Simulation summary

* CrMoN₂ (space group #164): PET-OMat-S (machine-learned potential) formation enthalpy -0.5 eV/atom
* Pd₇Sn₃ (space group #12): r2SCAN formation enthalpy -0.5 eV/atom
* Sr₂Mn₂O₅ (space group #123): r2SCAN+U net magnetization 0.0 μ_B/atom
* low-temperature 4H-strontium manganite, at 300 K: r2SCAN+U Λ_median of heat-carrying phonons 4.0 nm, median speed of heat-carrying phonons 2.6 km/s, median τph (heat carriers) 1.8 ps
* SrLaIn (space group #62): r2SCAN ε″ (interband, 0.5 eV) 27, ε″ (interband, 0.75 eV) 27, ε″ (interband, 1 eV) 27, ε″ (interband, 1.25 eV) 34, ε″ (interband, 1.5 eV) 29, ε″ (interband, 2 eV) 19
* V₈Mn₂Co (space group #12): r2SCAN saturation magnetization 0.039 T, spin polarization at EF 18 %
* Sr3ZrF10 (space group Cmcm): HSE06 computed electronic band gap 8.2 eV
* CsCl-type CsAu (space group Pm-3m): r2SCAN with spin–orbit coupling S_undoped(900 K) -79 μV/K
* GdPuCl6 (space group C2): HSE06 computed electronic band gap 3.6 eV
* AgCd2AlSe4 (space group I-42m): r2SCAN with spin–orbit coupling intrinsic a-axis conductivity normalised by the relaxation time τ at 900 K 0.0033 ×10¹⁸ per Ω m s, conductivity-to-relaxation-time ratio (undoped, c direction, 900 K) 0.0033 ×10¹⁸ per Ω m s
* yttrium orthoaluminate (space group #74): r2SCAN computed electronic band gap 5.0 eV
* CdI2-type tin diselenide, +2.25% shear strain between [11-20] and [0001]: optB88-vdW softest optical mode frequency at q = 0 (negative if unstable) 116.2 cm⁻¹
* CsRb₄CuO₂Se (space group #123): r2SCAN+rVV10 VB1–VB2 splitting 0.00 eV
* ZrSnSe4, neutral Se vacancy (site 2 of 3) in a sheet, 36-atom cell, from the pure elements: r2SCAN formation energy 2.4 eV
* Lu₂SSe₂ (space group #71), -1% uniaxial strain along [001]: PBEsol harmonic mean of the directional hole effective masses 0.327 m_0, total energy per atom referenced to zero strain 0.524 meV per atom, σ (uniaxial, tension positive) -0.586 GPa
* In₂USnTe₄ (space group #10): r2SCAN+rVV10 net magnetization 0.0 μ_B/atom
* In₂SeI₄ (space group #139): PET-OMat-S (machine-learned potential) softest optical mode frequency at q = 0 (negative if unstable) 17.61 cm⁻¹
* Mn₃MoO₆ (space group #148): r2SCAN+U energy gain ΔE of the spin-spiral (SS) state vs. the lowest collinear state 0.0 meV per magnetic atom, turn angle per unit length of the magnetic spiral 0 ° per nm, deviation from collinearity of the nearest mutually rotated spins in the spin spiral 0.00 deg
* CuCo₄GaS₈(110) surface (space group #216), terminated by 2 S, with 2 Co beneath, from the bulk band edges: r2SCAN valence band maximum below the vacuum level 6.1 eV
* RbMnAs (space group #129): r2SCAN+rVV10 shifted to the HSE06 gap static refractive index n(0) 2.72, clamped-ion dielectric permittivity ε(∞) 7.37, refractive index at a wavelength of 589 nm 3.29, static electronic birefringence 0.218, birefringence Δn at 589 nm 0.391, threshold energy for direct absorption of 1 per micrometer 1.78 eV
* holmium oxychloride (space group #129), at 600 K: r2SCAN median group speed of heat-carrying modes in the direction of best heat conduction 2.3 km/s, median relaxation time of heat-carrying phonons along the highest-κ direction 1.4 ps
* TiO2-II (space group Pbcn): HSE06 clamped-ion dielectric permittivity ε(∞) 5.91, lowest optical phonon frequency at Γ 144 cm⁻¹, maximum phonon frequency ω_max at Γ (with NAC) 878 cm⁻¹ [expt.: TiO2 (P42/mnm): electronic permittivity 6.34 (average over crystal directions)]
* MnIr3 (space group I4/mmm), 193Ir Mössbauer spectrum: r2SCAN average isomer shift relative to Ir metal 0.38 mm/s
* C14H12N2O3S (space group P-1): r2SCAN+rVV10 shifted to the HSE06 gap static refractive index n(0) 1.82, clamped-ion dielectric permittivity ε(∞) 3.32, refractive index at a wavelength of 589 nm 1.88, static electronic birefringence 0.194, birefringence Δn at 589 nm 0.215, Abbe number (νd) 18
* Nb₄Sn₂CN (space group #164): r2SCAN L* 77, CIELAB red-green coordinate a* 2, b* coordinate in CIELAB colour space 4, C* value in CIELAB color space 5
* LiNbTe₂ (space group #194): r2SCAN formation enthalpy -0.8 eV/atom
* LaNiO₂ (space group #123): r2SCAN+U mean on-site interatomic force constant (IFC) for La 127 N/m, mean on-site interatomic force constant (IFC) for Ni 180 N/m, mean on-site interatomic force constant (IFC) for O 128 N/m
* 2H-MoTe2 (space group P63/mmc), -0.5% uniaxial strain along [0001]: rev-vdW-DF2 computed electronic band gap 0.7 eV [expt.: unstrained MoTe2 (2H, P63/mmc): band gap 1.0 eV (indirect, bulk)]
* WMnIr₆ (space group #187): r2SCAN net magnetization 0.0 μ_B/atom
* Hf3Si (space group Pm-3n): r2SCAN ratio of absorption cross-section to particle volume for a small sphere suspended in water at wavelengths of 400 to 700 nm 16 μm²/μm³, ratio of absorption cross-section to particle volume for a small sphere suspended in water at wavelengths of 700 to 1350 nm 5.0 μm²/μm³
* In₂GaAs₃ (space group #156): r2SCAN volume per atom 27 Å^3/atom
* La₃Zn₃Ge₂SbO₁₄ (space group #150): r2SCAN energy above hull (E_hull) 3 meV per atom, cohesive energy 5.32 eV/atom, density ρ 5.83 g/cm³, ΔHf (incl. SOC) -2.440 eV/atom